Reported measurements

[lab-measured] GdAuAl4Ge2 (R-3m, hexagonal axes, Z = 3): unit cell volume = 476.3 Å³
[lab-measured] La2Fe2S2O3 (I4/mmm, 18 atoms per cell, powder XRD): unit cell volume = 292.9 Å³
[lab-measured] SmZrF7 (P21, 18 atoms per cell, diffraction): unit cell volume = 285.7 Å³
[lab-measured] RbAgO (I-4m2, Z = 8, diffraction): unit cell volume = 589.2 Å³
[lab-measured] CdAl2Te4 (I-4, 14 atoms per cell): unit cell volume = 440.7 Å³
[lab-measured] C5H6S2 (P-1, Z = 2, 293 K, diffraction): unit cell volume = 292.3 Å³
[lab-measured] Zn2VO4 (spinel, Fd-3m, 56 atoms per cell): unit cell volume = 591.6 Å³
[lab-measured] PtN2 (Pa-3, Z = 4, synchrotron X-ray diffraction): unit cell volume = 110.9 Å³
[lab-measured] Na3B6IO10 (Pnma, Z = 4, 293 K, diffraction): unit cell volume = 974.6 Å³
[lab-measured] MnSbPt (F-43m, Z = 4, diffraction): unit cell volume = 238.3 Å³
[lab-measured] Hf (β, cubic, Im-3m, 2 atoms per cell, high-temperature phase, stable above 2033 K): unit cell volume = 47.44 Å³
[lab-measured] Rb2NaRhF6 (elpasolite, Fm-3m, Z = 4, powder): unit cell volume = 612.4 Å³
[lab-measured] Mg24Y5 (bcc, I-43m, 58 atoms per cell): unit cell volume = 1405 Å³
[lab-measured] CdCO3 (R-3c, hexagonal axes, Z = 6, X-ray powder diffraction): unit cell volume = 341.7 Å³
[lab-measured] SrCdBi2 (SrZnBi2 type, I4/mmm, 16 atoms per cell, single crystal, X-ray diffraction): unit cell volume = 491.5 Å³
[lab-measured] Sb2O5 (C2/c, Z = 4, diffraction): unit cell volume = 318.4 Å³
[lab-measured] CeRuSiH (P4/nmm, Z = 2): unit cell volume = 131.2 Å³
[lab-measured] URu4B4 (LuRu4B4 type, I41/acd, 72 atoms per cell, X-ray diffraction): unit cell volume = 833.8 Å³
[lab-measured] C11H7N (P21, Z = 2, 100 K, diffraction): unit cell volume = 387.4 Å³
[lab-measured] Mg (hexagonal, P63/mmc, 2 atoms per cell): unit cell volume = 46.22 Å³
[lab-measured] Al2CuCl8 (P21/c, 22 atoms per cell, 293 K, diffraction): unit cell volume = 592.9 Å³
[lab-measured] ZrCo6Ge6 (P6/mmm, 13 atoms per cell, diffraction): unit cell volume = 173.2 Å³
[lab-measured] C10H14Cl2MnN2O2 (P-1, 31 atoms per cell, 150 K, diffraction): unit cell volume = 322.3 Å³
[lab-measured] Li5ReN4 (Pmmn, 20 atoms per cell, 293 K, powder X-ray diffraction): unit cell volume = 217.9 Å³
[lab-measured] Ag2Hg7As4I6 (Pa-3, Z = 4, diffraction): unit cell volume = 2252 Å³
[lab-measured] BaPdNd2O5 (P4/mbm, 18 atoms per cell): unit cell volume = 267.9 Å³
[lab-measured] ZnCl2 (α, I-42d, Z = 4): unit cell volume = 301.8 Å³
[lab-measured] Cs4Ba(PO3)6 (P31c, 58 atoms per cell): unit cell volume = 1053 Å³
[lab-measured] SrSe (NaCl type, Fm-3m, Z = 4, 298 K): unit cell volume = 243.3 Å³
[lab-measured] Zn2SnO4 (alloy, Fd-3m, Z = 8): unit cell volume = 651.7 Å³
[lab-measured] RbFeH4Cl3O2 (Pcca, 44 atoms per cell, diffraction): unit cell volume = 682 Å³
[lab-measured] CdTe (zincblende, F-43m, Z = 4, 300 K): unit cell volume = 270.8 Å³